Calculated properties

According to MS2, epsilon-FeSi has an incompressibility of 247 GPa. In the lab, FeSi (P213) shows a bulk modulus of 168 GPa (B20 cubic, 300 K, high-pressure powder XRD).
According to r²SCAN, GdKO3Pd [No. 12] has an incompressibility of 86 GPa.
At the r²SCAN level, CrNiP [No. 62] shows an incompressibility of 172 GPa.
At the r²SCAN level, Na2O2Zn [No. 14] shows an incompressibility of 68 GPa.
According to r²SCAN, ScRhTe [F-43m] has an incompressibility of 121 GPa.
According to r²SCAN, C2PV3 [No. 194] has an incompressibility of 254 GPa.
According to r²SCAN, ZrNbAg12Sb2 [I4/mmm] (on the lattice of ZrNbPd12Sb2) has an incompressibility of 219 GPa.
At the r²SCAN level, InNTiZr2 [No. 123] shows an incompressibility of 150 GPa.
At the SevenNet-l3i5 (machine-learned potential) level, HgMg3O4 [No. 123] shows an incompressibility of 139 GPa.
At the r²SCAN level, Sr3Sn2Se2S3 [R-3m] shows an incompressibility of 52 GPa.
At the r²SCAN+rVV10 level, GeSeTe [No. 1] shows an incompressibility of 21 GPa.
At the r²SCAN+U level, O3VZn [No. 63] shows an incompressibility of 134 GPa.